Simulation summary

| compound | symmetry | case | theory | result | measured |
|---|---|---|---|---|---|
| matlockite-type BaFCl | P4/nmm | - | DFT-PBEsol | volume per atom 22.8 Å³/atom | volume 23.56 Å³/atom (diffraction) |
| O5Ta2 (010) surface | Pmmn, No. 59 | film thickness 19.7 Å | revPBE | theoretical direct gap Eg,dir 1.896 eV | bulk O5Ta2 (Amm2): band gap 4.0 eV (powder, diffuse reflectance) |
| As3GaLi4Mn | Pmmn, No. 59 | - | r²SCAN+rVV10 | theoretical density 3.94 g/cm³; cohesive energy per atom 3.16 eV/atom | - |
| Ba2C6Ni3 | P-3m1, No. 164 | - | r²SCAN+rVV10 | volume per atom 14.9 Å³/atom | - |
| ThBiSb | P4/nmm | - | isotropic Eliashberg theory in PBEsol | isotropic Migdal–Eliashberg critical temperature 0.0 K | - |
| Br3NSe2 | P21/m, No. 11 | - | DFT-HSE06 | theoretical energy band gap 2.04 eV | - |
| CuAu-ordered AlCuSe2 | P-4m2, No. 115 | - | DFT-HSE06 | theoretical energy band gap 1.90 eV | AlCuSe2 (chalcopyrite, I-42d): band gap 2.67 eV (298 K) |
| CuLi2P | P63/mmc, No. 194 | - | DFT-r2SCAN | phonon-limited resistivity at 300 K along the most conductive direction (r2SCAN) 22.41 μΩ cm | - |